First-principles data

Ca2InSbO6 (C2/m, #12); DFT (LDA); E_form: -2.35 eV/atom
defect chalcopyrite CoGa2S4; r2SCAN+rVV10 (remark: doubtful: it includes the strain energy of another functional's geometry); E_form: -0.81 eV/atom
IrNi2Si4 (R-3m, #166); DFT-HSE06; E_form: -0.47 eV/atom
Ag3AuIn8 (P422, #89); DFT-r2SCAN; E_form: -0.09 eV/atom
D03 Ni3Sn; OFR2; E_form: -0.12 eV/atom [measured: Ni3Sn (P63/mmc): formation enthalpy -93.8 kJ/mol]
Ho2CuO4 (I4/mmm, #139); DFT-r2SCAN; E_form: -3.01 eV/atom
3C-SiC (F-43m); r2SCAN+rVV10; E_form: -0.32 eV/atom [measured: formation enthalpy -65.3 kJ/mol (cubic, beta, 298.15 K)]
LiLuF4 (P2/c); DFT-PBEsol; E_form: -3.71 eV/atom